Calculations on scandium bismuthide (ScBi) (Fm-3m) (constrained to the ScSb lattice) with PET-OMAD-S (machine-learned potential) yield a longitudinal speed of sound in a polycrystal of 3.974 km/s, a transverse speed of sound in a polycrystal of 2.160 km/s and an elastic Debye temperature of 247.3 K.
Calculations on La2SnS4 (I-42d) with r2SCAN yield a formation energy of -1.88 eV per atom.
Calculations on FrFeSn2O6 (No. 8) with r2SCAN+U yield a density of 5.43 g/cm³ and an energy above competing phases of 34 meV/atom.
With r2SCAN, we obtain for calcium thiogallate (CaGa<sub>2</sub>S<sub>4</sub>) (Fddd) a net magnetic moment of 0.00 μB per atom.
Calculations on wurtzite copper iodide with PBEsol yield a bulk modulus of 49 GPa. As measured, CuI (F-43m) has a bulk modulus of 36.6 GPa (powder, high-pressure neutron diffraction).
With a learned potential, quasi-harmonic to first order, on a structure that the potential relaxed and DFT didn't, we obtain for potassium lanthanum sulfide (KLaS<sub>2</sub>) (Fd-3m) a thermal expansion along c at 300 K by a learned potential of 13.1 10⁻⁶/K.
Calculations on Co<sub>3</sub>H (P6<sub>3</sub>22) (transition: Curie) with PBE linear response yield a Curie-Weiss temperature by linear response of 1959 K and a magnon bandwidth by linear response of 1061 meV.
With r2SCAN+rVV10, from the optical spectrum, we obtain for CsLuI3 (P63/mmc) a plasma energy of the free electrons of 2.19 eV.
With PET-MAD, by classical dynamics at 300 K, we obtain for BeTaB<sub>2</sub> (Pnma) (temperature: 1600) a linear thermal expansion at 300 K in dynamics under a universal potential of 9.2 10⁻⁶/K.
With the learned potential PET-MAD, at its own relaxed structure and not DFT's, we obtain for sodium peroxide (NaO) (I-4m2) a volume in a learned potential, at its own relaxed structure of 12.49 Å³ per atom, a formation energy in a learned potential, at its own relaxed structures of -1.089 eV per atom and an energy above rivals in a learned potential, at its own relaxed structures of 122 meV per atom. When NaO (P-62m) is measured, the formation enthalpy is -1.324 eV/atom (298 K). When NaO (P-62m) is measured, the volume is 12.48 Å³/atom (diffraction).
Calculations on cubic strontium fluoride with LDA yield a Poisson's ratio (Hill average) of 0.307, a longitudinal speed of sound in a polycrystal of 5.439 km/s, a transverse speed of sound in a polycrystal of 2.871 km/s and an elastic Debye temperature of 386.3 K. Experiment gives SrF2 (Fm-3m) a Poisson's ratio of 0.289 (fluorite, 300 K, Hill average of single-crystal constants, ultrasonic pulse), a longitudinal speed of sound of 5.21 km/s (fluorite, polycrystal), a transverse speed of sound of 2.856 km/s (fluorite, 295 K, Hill average of single-crystal constants, ultrasonic pulse) and a Debye temperature of 378 K (cubic, single crystal).
Calculations on sodium tetrathiotantalate (Na<sub>3</sub>TaS<sub>4</sub>) (P-43m) with r2SCAN+rVV10 yield a net magnetic moment of 0.00 μB per atom.
Calculations on LaNaGe<sub>2</sub>Se<sub>4</sub> (Cm) with r2SCAN, averaged at 300 K yield a mean hole mass of 0.55 mₑ.
Calculations on LuAc2ScO6 (C2/m) with HSE06 yield a volume of 14.5 Å³ per atom.
Calculations on InGaSb2N4 (I-4) with PET-OMAD-S (machine-learned potential) yield a formation energy of 0.38 eV per atom.
With PBE+D3, we obtain for AgBiF4 (R-3m) a lowest optical phonon at the zone centre (negative if imaginary) of 54.28 cm⁻¹.